DFT results

* C18H14N4O6Zn (P-1): r²SCAN+rVV10 nearest neighbours (Zn–N) 2.06 Å
* GeIrV6 (No. 200): r2SCAN meta-GGA volume 13 Å³ per atom
* KP2SbSe6 (No. 4): r²SCAN+rVV10 shear modulus 10 GPa, Young's modulus 25 GPa
* RhAuZn4 (Immm): r2SCAN meta-GGA interband ε2 (0.5 eV) 61, interband ε2 (0.75 eV) 59, interband ε2 (1 eV) 38, interband ε2 (1.25 eV) 28, interband ε2 (1.5 eV) 16, interband ε2 (2 eV) 9.7
* F5MgSb (No. 14): r²SCAN with the gap of HSE06, with independent particles film's extinction coefficient k at 193 nm 0.14, film's refractive index n at 193 nm 2.20
* wurtzite GaN (P63mc), Ca on Ga's site next to a vacancy of Ga: HSE06 hybrid DFT (remark: the host may rearrange around Ca_Ga–v_Ga(-1); Ca_Ga–v_Ga can rearrange into a lower defect) binding energy (positive if they attract) (Ca_Ga(-1) + v_Ga(0) → Ca_Ga–v_Ga(-1)) 0.84 eV
* CsF3K (No. 11): r2SCAN meta-GGA magnetic moment 0.2 μB per atom
* ZnSO4·7H2O (No. 19): B3LYP calculated band gap 6.7 eV
* aluminum oxide hydroxide (No. 31): r2SCAN meta-GGA volume 7 Å³ per atom; vs lab value: volume 7.05 Å³/atom (diffraction)
* barium carbonate (No. 160), holes: r²SCAN+SOC Seebeck coefficient at 600 K (doping 1e+18 per cm³) 743 μV/K, Seebeck coefficient at 600 K (doping 1e+19 per cm³) 545 μV/K, Seebeck coefficient at 600 K (doping 1e+20 per cm³) 348 μV/K, Seebeck coefficient at 600 K (doping 1e+21 per cm³) 166 μV/K
* K2NaVOF5 (I4mm): r²SCAN+U formation energy -3.1 eV per atom
* GaGeSr (No. 44): r2SCAN meta-GGA unscreened plasma energy of free electrons 3.75 eV, least unscreened plasma energy over polarisations 2.61 eV, lowest plasmon 12.67 eV, sunlight absorbed by an opaque piece 54 %, daylight through a 10 nm film 33 %, width of hyperbolic range 0.00 eV
* MgPd2Sb2Zr (No. 122), at T = 600 K: r2SCAN meta-GGA median free path (heat carriers) 36 nm, median speed (heat carriers) 2.4 km/s, median lifetime (heat carriers) 12 ps
* Ca2Ge3Pd (No. 69): r2SCAN meta-GGA calculated band gap 0.0 eV
* K2Ca(SO4)2·H2O (No. 11): r2SCAN meta-GGA rms displacement along one axis at 298 K (K) 0.143 Å, rms displacement along one axis at 298 K (Ca) 0.101 Å, rms displacement along one axis at 298 K (H) 0.176 Å, rms displacement along one axis at 298 K (S) 0.100 Å, rms displacement along one axis at 298 K (O) 0.135 Å
* Ti4Mn3Cu (P4/mmm): r2SCAN meta-GGA formation energy -0.1 eV per atom